First-principles data

Task: estimate the PET-OMAD-S (machine-learned potential) result for BaScIn2 (P4/mmm).
Answer: lowest zone-center optical phonon frequency (negative if imaginary) 72.42 1/cm

Q: What does PBEsol give for CdBr3 (C2)?
A: The lowest zone-center optical phonon frequency (negative if imaginary) is 21.37 1/cm, the mean high-frequency relative permittivity is 3.744 and the n_∞ (orientational average) is 1.935.

Task: estimate the LDA result for IrCu2Al (F-43m).
Answer: lowest zone-center optical phonon frequency (negative if imaginary) 147.7 1/cm

Task: estimate the r2SCAN result for InGaSSe2 (Cc).
Answer: lowest zone-center optical phonon frequency (negative if imaginary) 50.46 1/cm, mean high-frequency relative permittivity 6.307 and n_∞ (orientational average) 2.511

In the lab, unstrained HfO2 (phase not stated) shows a thermal conductivity of 1.14 W/(m K) (298 to 698 K).
Task: estimate the r2SCAN result for hafnium dioxide (Pca2_1) (-2% (001) biaxial strain).
Answer: lowest zone-center optical phonon frequency (negative if imaginary) 128.7 1/cm, lattice thermal conductivity at 300 K, averaged over x, y and z 14.69 W/(m·K) and orientation-averaged phonon thermal conductivity at 300 K for isotopically pure material 14.75 W/(m·K)

Task: estimate the PBEsol result for InGa5BAs7 (R3m) (-1.5% [0001] uniaxial strain).
Answer: lowest zone-center optical phonon frequency (negative if imaginary) 32.00 1/cm

Task: estimate the PBEsol result for In4GaSb5 (Imm2).
Answer: lowest zone-center optical phonon frequency (negative if imaginary) 35.00 1/cm, lattice thermal conductivity at 300 K, averaged over x, y and z 8.704 W/(m·K) and orientation-averaged phonon thermal conductivity at 300 K for isotopically pure material 8.744 W/(m·K)

Task: estimate the HSE06 result for TiCuZnAl (Pmmm) (remark: doubtful: it relaxed to a cell whose proportions differ from the given one's by over 8%).
Answer: lowest zone-center optical phonon frequency (negative if imaginary) 118.4 1/cm

Q: What does PBEsol give for scandium(III) selenide (C2/m)?
A: The lowest zone-center optical phonon frequency (negative if imaginary) is 58.56 1/cm.

Q: What does PET-OMat-S (machine-learned potential) give for TaTiC (Cm)?
A: The lowest zone-center optical phonon frequency (negative if imaginary) is 108.8 1/cm.

Task: estimate the PET-MAD-S 1.6+D3(BJ) (machine-learned potential) result for InGaSTe (P-3m1) (-1% (0001) biaxial strain).
Answer: lowest zone-center optical phonon frequency (negative if imaginary) 20.82 1/cm

Q: What does HSE03+SOC give for TiPdZnAl (F-43m)?
A: The lowest zone-center optical phonon frequency (negative if imaginary) is 117.7 1/cm.

Q: What does AM05 give for KLi2F3 (Immm)?
A: The lowest zone-center optical phonon frequency (negative if imaginary) is 127.3 1/cm.

Task: estimate the HSE06 result for NaZr2BiTe2 (R-3m).
Answer: lowest zone-center optical phonon frequency (negative if imaginary) 71.92 1/cm

Task: estimate the PBEsol result for TiMn2Ga (Fm-3m) (remark: doubtful).
Answer: lowest zone-center optical phonon frequency (negative if imaginary) 215.2 1/cm

Task: estimate the PET-MAD-S 1.6 (machine-learned potential) result for Zr2Te3SeCl4 (Cm) (+4.5% shear strain between [100] and [010]).
Answer: lowest zone-center optical phonon frequency (negative if imaginary) 42.41 1/cm

Task: estimate the LDA result for chalcopyrite magnesium silicon arsenide (+1.5% (001) biaxial strain).
Answer: lowest zone-center optical phonon frequency (negative if imaginary) 74.81 1/cm

Q: What does WC give for PtAg3 (Pm-3m)?
A: The lowest zone-center optical phonon frequency (negative if imaginary) is 114.6 1/cm.

Q: What does rVV10 give for Mg2Al2Te4Se (P-3m1) (+0.5% [1-100] uniaxial strain)?
A: The lowest zone-center optical phonon frequency (negative if imaginary) is 27.53 1/cm.

Q: What does r2SCAN give for VRuIrGa (F-43m)?
A: The lowest zone-center optical phonon frequency (negative if imaginary) is 192.5 1/cm.

Task: estimate the PET-OMat-S (machine-learned potential) result for LiNbPtZn (F-43m).
Answer: lowest zone-center optical phonon frequency (negative if imaginary) 170.1 1/cm

Q: What does PBEsol give for Ag8In3Sn (R3m)?
A: The lowest zone-center optical phonon frequency (negative if imaginary) is -49.77 1/cm.

As measured, GeO2 (P42/mnm) has a thermal conductivity of 52.9 W/(m K) (film, 1100 nm, along c, 300 K, time-domain thermoreflectance).
Q: What does PBEsol give for beta-cristobalite-type GeO2 (I-42d) (+2% biaxial strain in the (001) plane)?
A: The lowest zone-center optical phonon frequency (negative if imaginary) is 144.9 1/cm, the lattice thermal conductivity at 300 K, averaged over x, y and z is 9.546 W/(m·K), the κ_ph(300 K) perpendicular to the c axis is 11.04 W/(m·K), the c-axis lattice thermal conductivity at 300 K is 6.566 W/(m·K) and the orientation-averaged phonon thermal conductivity at 300 K for isotopically pure material is 9.667 W/(m·K).

Task: estimate the PET-MAD-S 1.6+D3(BJ) (machine-learned potential) result for BeZn3S2Se2 (R3m).
Answer: lowest zone-center optical phonon frequency (negative if imaginary) 51.61 1/cm

Task: estimate the PBEsol result for Pd6In3Tl2Ga (Cmmm).
Answer: lowest zone-center optical phonon frequency (negative if imaginary) 31.92 1/cm

Task: estimate the PBEsol result for In6P2As3Sb (P-4m2).
Answer: lowest zone-center optical phonon frequency (negative if imaginary) 32.52 1/cm

Task: estimate the r2SCAN result for YScIn2N4 (C2/m) (+1.2% (001) biaxial strain).
Answer: lowest zone-center optical phonon frequency (negative if imaginary) 109.0 1/cm, mean high-frequency relative permittivity 8.142 and n_∞ (orientational average) 2.853

Task: estimate the r2SCAN result for Cu2InGaTe4 (I-42m).
Answer: lowest zone-center optical phonon frequency (negative if imaginary) 51.37 1/cm

Experiment gives Cu2GeS3 (high-temperature modification, F-43m) a thermal conductivity of 1.2 W/(m K) (sample with excess S).
Q: What does PET-MAD-S 1.6 (machine-learned potential) give for copper germanium sulfide (Cmc2_1)?
A: The lowest zone-center optical phonon frequency (negative if imaginary) is 63.92 1/cm, the lattice thermal conductivity at 300 K, averaged over x, y and z is 6.266 W/(m·K) and the orientation-averaged phonon thermal conductivity at 300 K for isotopically pure material is 6.316 W/(m·K).

Q: What does r2SCAN+rVV10 give for TiMnTe4 (P-3m1) (external pressure of 1 GPa)?
A: The lowest zone-center optical phonon frequency (negative if imaginary) is 25.79 1/cm.

Q: What does BEEF-vdW give for TiCoSi (P4/nmm) (external pressure of 10 GPa)?
A: The lowest zone-center optical phonon frequency (negative if imaginary) is 172.8 1/cm.

Task: estimate the PBEsol result for Ca3SSe2 (P-3m1).
Answer: lowest zone-center optical phonon frequency (negative if imaginary) 98.88 1/cm, mean high-frequency relative permittivity 5.648, lattice thermal conductivity at 300 K, averaged over x, y and z 8.264 W/(m·K), κ_ph(300 K) perpendicular to the c axis 8.587 W/(m·K), c-axis lattice thermal conductivity at 300 K 7.618 W/(m·K) and orientation-averaged phonon thermal conductivity at 300 K for isotopically pure material 8.691 W/(m·K)